Calculated properties

crystal; space group; system; method; remark; result; lab value
amorphous Si55Li33Y12 oxide; -; -; r²SCAN+rVV10; a learned potential made the glass; "phonon entropy S_ph (T = 300 K) 1.88 k_B per atom; zero-point energy per atom 91.9 meV/atom"; -
YbLi₃Sb₂; P-3m1, no. 164; -; r2SCAN; -; "E above hull 0.0 meV/atom; E_coh per atom 2.86 eV/atom; density of states at the Fermi level 0.73 per eV per atom; unrenormalized Sommerfeld coefficient γ_0 10.32 mJ/(mol K²); volumetric mass density 5.66 g cm⁻³; ΔH_f (incl. SOC) -0.900 eV/atom"; -
Pd₅SrSb₂; Immm, no. 71; -; r2SCAN; -; "E above hull 67 meV/atom; E_coh per atom 4.00 eV/atom; density of states at the Fermi level 0.53 per eV per atom; unrenormalized Sommerfeld coefficient γ_0 9.92 mJ/(mol K²); volumetric mass density 8.88 g cm⁻³; ΔH_f (incl. SOC) -0.576 eV/atom"; -
Pd₃Bi with 12/24 of the Pd sublattice occupied by Au; -; -; r2SCAN; it fails the test of stability; "(V_compound − V_elements)/V_elements -11.3 %; ΔH_f -0.126 eV/atom; energy relative to competing phases 0.053 eV/atom"; -
OsCuKBr₆; P312, no. 149; -; r²SCAN+rVV10; -; "E above hull 88 meV/atom; E_coh per atom 3.11 eV/atom; density of states at the Fermi level 0.30 per eV per atom; unrenormalized Sommerfeld coefficient γ_0 6.48 mJ/(mol K²); volumetric mass density 4.78 g cm⁻³; ΔH_f (incl. SOC) -0.611 eV/atom"; -
ZrNb7; Im-3m; -; r²SCAN, harmonic, at constant volume; -; C_V(298 K) from r2SCAN harmonic phonons 192.8 J/(mol K); -
Co₂CsAs₂; I4/mmm, no. 139; -; r2SCAN; -; "E above hull 0.0 meV/atom; E_coh per atom 3.55 eV/atom; density of states at the Fermi level 0.35 per eV per atom; unrenormalized Sommerfeld coefficient γ_0 4.20 mJ/(mol K²); volumetric mass density 6.20 g cm⁻³"; -
In₂IrCa; Cmcm, no. 63; -; r2SCAN; -; "E above hull 0.0 meV/atom; E_coh per atom 4.06 eV/atom; density of states at the Fermi level 0.49 per eV per atom; unrenormalized Sommerfeld coefficient γ_0 4.56 mJ/(mol K²); volumetric mass density 8.58 g cm⁻³; ΔH_f (incl. SOC) -0.547 eV/atom"; -
Ga₃PtLa₃; Imm2, no. 44; -; r2SCAN; -; "E above hull 79 meV/atom; E_coh per atom 4.55 eV/atom; density of states at the Fermi level 0.96 per eV per atom; unrenormalized Sommerfeld coefficient γ_0 15.75 mJ/(mol K²); volumetric mass density 7.47 g cm⁻³; ΔH_f (incl. SOC) -0.832 eV/atom"; -
PdPtGe; I-4m2; -; PBEsol+DMFT; -; electronic specific heat coefficient 2.028 mJ/(mol K²); -
Co2RuAl3; P4/mmm; -; PBEsol+DMFT; -; electronic specific heat coefficient 6.240 mJ/(mol K²); -
Sc2TiPd9; P4/mmm; -; r2SCAN; -; "E above hull 0.0 meV/atom; E_coh per atom 4.94 eV/atom; density of states at the Fermi level 0.48 per eV per atom; unrenormalized Sommerfeld coefficient γ_0 13.6 mJ/(mol K²); volumetric mass density 9.87 g cm⁻³"; -
Mg₄CaSr; F-43m, no. 216; -; r2SCAN; -; "E above hull 7 meV/atom; E_coh per atom 1.90 eV/atom; density of states at the Fermi level 0.71 per eV per atom; unrenormalized Sommerfeld coefficient γ_0 10.02 mJ/(mol K²); volumetric mass density 2.08 g cm⁻³"; -
Sn₄Pd₂Co; R-3m, no. 166; -; r2SCAN; -; "E above hull 85 meV/atom; E_coh per atom 3.91 eV/atom; density of states at the Fermi level 0.42 per eV per atom; unrenormalized Sommerfeld coefficient γ_0 7.00 mJ/(mol K²); volumetric mass density 8.73 g cm⁻³; ΔH_f (incl. SOC) -0.200 eV/atom"; -
hexagonal Li₃P; -; -; PET-OMAD-S (machine-learned potential); -; S_298.15 78.96 J/(mol K); -
Pd₅Ge₂; C2/c, no. 15; -; r²SCAN, harmonic; -; "ratio of the frequencies just above and just below the lowest phonon gap in r2SCAN (1 for a gapless spectrum) 1.06; r2SCAN-calculated energy of zero-point motion 25.4 meV/atom; lattice vibrational entropy (r2SCAN, T = 298 K) 275.8 J/(mol K)"; -
MoB3; R-3m; -; PET-OMAD-S (machine-learned potential); -; "lowest optical phonon frequency at Γ (imaginary shown as negative) 230.5 1/cm; mean coefficient of linear thermal expansion at room temperature 4.017 ×10⁻⁶ K⁻¹; Grüneisen γ(300 K) 1.134; heat capacity C_p at room temperature 59.88 J/(mol K); S_298.15 42.96 J/(mol K)"; -
rutile NbO₂; P4₂/mnm, no. 136; at 2.5 GPa; PBEsol+DMFT; -; electronic specific heat coefficient 4.143 mJ/(mol K²); -
Sn₅Mn₂Yb₄; C2/m, no. 12; -; r2SCAN; -; "E above hull 0.0 meV/atom; E_coh per atom 3.39 eV/atom; density of states at the Fermi level 0.72 per eV per atom; unrenormalized Sommerfeld coefficient γ_0 18.8 mJ/(mol K²); volumetric mass density 8.33 g cm⁻³; ΔH_f (incl. SOC) -0.590 eV/atom"; -
LaYMo2N6; C2/c; -; PET-MAD, harmonic, at constant volume, on a structure that the potential relaxed and DFT didn't; -; harmonic phonon heat capacity at 298 K calculated with a machine-learned potential 189 J/(mol K); -
AlCr; P4/nmm, no. 129; -; r2SCAN; -; "E above hull 138 meV/atom; E_coh per atom 3.63 eV/atom; density of states at the Fermi level 0.36 per eV per atom; unrenormalized Sommerfeld coefficient γ_0 1.72 mJ/(mol K²); volumetric mass density 4.82 g cm⁻³"; -
Co₂₁MnMoB₆; F-43m, no. 216; -; r2SCAN; -; "E above hull 35 meV/atom; E_coh per atom 5.13 eV/atom; density of states at the Fermi level 0.68 per eV per atom; unrenormalized Sommerfeld coefficient γ_0 46.7 mJ/(mol K²); volumetric mass density 8.56 g cm⁻³"; -
RhLa₇Br₁₂; R-3, no. 148; -; r²SCAN+rVV10; -; "E above hull 50 meV/atom; E_coh per atom 4.58 eV/atom; density of states at the Fermi level 0.43 per eV per atom; unrenormalized Sommerfeld coefficient γ_0 20.2 mJ/(mol K²); volumetric mass density 4.90 g cm⁻³"; -
NiLaSi; I4₁md, no. 109; -; PBEsol+DMFT; -; electronic specific heat coefficient 6.492 mJ/(mol K²); Sommerfeld coefficient 8.88 mJ/(mol K²) (from the normal-state heat capacity, on a polycrystal)
zircon-type LuPO4; I41/amd; -; PET-OMAD-S (machine-learned potential); -; "mean coefficient of linear thermal expansion at room temperature -0.374 ×10⁻⁶ K⁻¹; in-plane (⊥ c) coefficient of linear thermal expansion at room temperature 0.710 ×10⁻⁶ K⁻¹; α_c at room temperature -2.542 ×10⁻⁶ K⁻¹; Grüneisen γ(300 K) -0.050; heat capacity C_p at room temperature 103.92 J/(mol K); S_298.15 110.94 J/(mol K)"; linear thermal expansion coefficient 6.2 10⁻⁶/K (zircon, 293 to 1273 K, dilatometer), linear thermal expansion coefficient 6 10⁻⁶/K (in the basal plane, 298 to 1273 K, high-temperature powder XRD), linear thermal expansion coefficient 7.2 10⁻⁶/K (along c, 298 to 1273 K, high-temperature powder XRD), heat capacity 99.72 J/(mol K) (298.15 K, fit to adiabatic and drop calorimetry), standard entropy 99.72 J/(mol K) (298.15 K, adiabatic calorimetry)
LuOF; Pnma, no. 62; -; PBEsol; -; "lowest optical phonon frequency at Γ (imaginary shown as negative) 60.47 1/cm; mean coefficient of linear thermal expansion at room temperature 8.164 ×10⁻⁶ K⁻¹; Grüneisen γ(300 K) 1.121; heat capacity C_p at room temperature 62.61 J/(mol K); S_298.15 68.61 J/(mol K)"; -
Rh₃Si₂; C2/m, no. 12; -; PBEsol+DMFT; -; electronic specific heat coefficient 2.990 mJ/(mol K²); -
Y8ZnTe4Se3; R-3m; -; r²SCAN+rVV10; -; "E above hull 14 meV/atom; E_coh per atom 5.04 eV/atom; density of states at the Fermi level 0.47 per eV per atom; unrenormalized Sommerfeld coefficient γ_0 17.9 mJ/(mol K²); volumetric mass density 5.95 g cm⁻³; ΔH_f (incl. SOC) -1.622 eV/atom"; -
Z-phase CrTaN; -; +1% biaxial strain in the (100) plane; PBEsol+DMFT; -; electronic specific heat coefficient 2.718 mJ/(mol K²); -
IrRuTiMg; F-43m, no. 216; +2% biaxial strain in the (111) plane; PBEsol+DMFT; -; electronic specific heat coefficient 7.332 mJ/(mol K²); -
LuCmN₂; R-3m, no. 166; -; r2SCAN; -; "E above hull 37 meV/atom; E_coh per atom 6.21 eV/atom; density of states at the Fermi level 0.06 per eV per atom; unrenormalized Sommerfeld coefficient γ_0 0.16 ×10⁻⁴ k_B/K per atom; volumetric mass density 12.79 g cm⁻³; M_tot 7 μB per formula unit"; -
ZnAg₄Mg₅; P4/mmm, no. 123; -; r2SCAN; -; "E above hull 12 meV/atom; E_coh per atom 2.34 eV/atom; density of states at the Fermi level 0.26 per eV per atom; unrenormalized Sommerfeld coefficient γ_0 6.2 mJ/(mol K²); volumetric mass density 5.74 g cm⁻³"; -